compound	space group	case	measured	method	remark	result
O12Rb4Re2W	I-42d	-	-	DFT (r2SCAN)	without LO-TO splitting	maximum zone-center phonon frequency (no LO-TO splitting) 1006 cm⁻¹
Mg2MnO3	I4/mmm	double counting: following, kelvin: 600	-	PBEsol+DMFT at 600 K	-	magnetic-ion contribution to the states at the poorer edge of the DMFT gap (0 if there is no gap or a wide band sets it) 0.0 %
IrPSi	Pmn2_1	-	-	DFT (r2SCAN)	without LO-TO splitting	maximum zone-center phonon frequency (no LO-TO splitting) 508 cm⁻¹
Al2As3Ga	I-4m2	-	-	DFT (PBEsol)	-	lowest zone-center optical phonon frequency (negative if imaginary) 78.12 cm⁻¹; mean κ_lat (T = 300 K) 35.91 W/mK; lattice thermal conductivity perpendicular to the c axis at 300 K 39.94 W/mK; Tr(κL)/3 at 300 K with zero isotopic mass variance 36.25 W/mK
Ba2CeO6Sn	C2/m	-	-	DFT (r2SCAN)	-	E_f -2.97 eV/atom
Br2Co5S4	P-3m1	-	-	r²SCAN+rVV10	-	E_f -0.40 eV/atom
fcc La	-	-	volume 37.03 Å³/atom (diffraction)	DFT (PBEsol)	-	V/N 34.1 Å^3/atom
BaN2Si	Cmce	gap: G0W0	-	the Bethe-Salpeter equation (on r²SCAN's bands)	-	BSE binding energy of the lowest singlet exciton 0.428 eV; energy of the first bright exciton relative to the lowest singlet exciton 222 meV; energy of the first non-dark singlet exciton relative to the lowest singlet 222 meV; exciton singlet–triplet splitting 59.1 meV
AgBiBr2S	Cmcm	-	-	r²SCAN+D4	-	V/N 26.0 Å^3/atom
HgO4U	Cmmm	-	-	r²SCAN+rVV10	-	magnetization M 0.00 μB/atom
Mn2OSe	I-42d	-	-	DFT (r2SCAN)	-	theoretical density 4.86 g/cc; atomisation energy per atom 4.36 eV/atom
N4RbReSi	P6_3	-	-	hybrid DFT (HSE06)	-	theoretical band-gap energy 3.03 eV